[SevenNet-0 (machine-learned potential)] N1 Nb2 [Pnnm]: volume per atom = 13.7 Å^3/atom
[DFT-r2SCAN] Al1 Pt2 Ti1 [Pmmn]: ε_1 at 633 nm = 0.97, imaginary part of the dielectric constant at a wavelength of 633 nm = 21
[DFT-r2SCAN] Nb₂SnC MAX phase: EPC constant λ = 0.47, relative contribution of the three lowest phonon branches to λ = 14 %, superconducting transition temperature = 1.1 K, superconducting critical temperature T_c (anisotropic calculation) = 1.4 K, critical temperature T_c estimated with McMillan's equation = 1.3 K, Allen-Dynes superconducting critical temperature = 1.4 K; vs experiment: superconducting temperature = 7.8 K
[DFT-r2SCAN] I2 Mn1 O6 [P2₁]: mean atoms-in-molecules (AIM) charge on Mn = 1.63 e, mean atoms-in-molecules (AIM) charge on I = 2.68 e, mean atoms-in-molecules (AIM) charge on O = -1.17 e
[DFT-r2SCAN] Na3 Pu1 S6 V2 [C2/m]: magnetic moment per atom = 0.75 μB/atom
[r2SCAN with spin–orbit coupling] 3R-AgRhO₂, hole transport (remark: The undoped crystal's own electrons and holes change the coefficient by 10 μV/K or more up to 10¹⁸ per cm³ at 600 K and up to 10¹⁹ at 900 K, and the second set's often at heavier doping and lower temperature too. Those values, of which some even have their sign reversed, hang on the gap, and on giving electrons and holes the same relaxation time. r2SCAN usually makes a gap too narrow. HSE06 gives these bands a gap of 2.12 eV): 300 K Seebeck coefficient when doped to 1e+18 carriers per cubic centimeter = 753 μV/K, 300 K Seebeck coefficient when doped to 1e+19 carriers per cubic centimeter = 555 μV/K, 300 K Seebeck coefficient when doped to 1e+20 carriers per cubic centimeter = 358 μV/K, 300 K Seebeck coefficient when doped to 1e+21 carriers per cubic centimeter = 169 μV/K
[DFT-r2SCAN] Co3 Ir1 Ni4 [C2/m]: abs(m_spin) on Ni (SOC) = 0.80 μ_B, abs(m_spin) on Ir (SOC) = 0.53 μ_B, spin contribution to the total magnetic moment with SOC = 8.95 μB per formula unit
[HISS] Cd1 Pb2 Sn1 Te4 [R3m], (11-20) face, 4.5 Å thick (remark: doubtful: it includes the strain energy of another functional's geometry): surface energy per unit area = 0.13 J/m²
[DFT-r2SCAN] Ac1 Na3 Pu2 S6 [C2/m]: EFG tensor eigenvalue V_zz for Ac = 16.5 ×10²¹ V/m², η_Q(Ac) = 0.12
[DFT-r2SCAN] Ir1 O8 Rb3 Sr3 [R-3m]: density of electronic states at ε_F = 0.52 per eV per atom
[r2SCAN+rVV10] a-Sn₂₀.₈In₁₅.₁O₆₄.₂ (remark: a learned potential made the glass): harmonic c_V at 500 K = 0.429 J/g·K, harmonic c_V at 600 K = 0.443 J/g·K
[DFT-r2SCAN] monoclinic AgSCN, (010) face, outermost layer S, subsurface C, from the bulk band edges: valence band maximum below the vacuum level = 6.08 eV
[rev-vdW-DF2] PtSe2 [C2/m]: volume per atom = 22.3 Å^3/atom; vs experiment: PtSe2 (P-3m1): volume = 20.18 Å³/atom (diffraction)
[DFT-r2SCAN] C6 Ca2 Y1 [I4/mmm]: optical transmission window width above the lowest-energy plasmon = 2.11 eV, hyperbolic bandwidth = 0.46 eV, chroma C* = 32, CIELAB lightness = 37, CIELAB a* = 28, b* = 15
[DFT-r2SCAN] C2 Ge1 Sc4 Zn1 [P-6m2]: density of electronic states at ε_F = 0.25 per eV per atom
[r2SCAN+rVV10] a-GaGeSe (atomic ratio Ga:Ge:Se = 12:25:63) (remark: a learned potential made the glass): mean Born effective charge of gallium = 2.39 e, mean Born effective charge of germanium = 2.38 e, mean Born effective charge of selenium = -1.41 e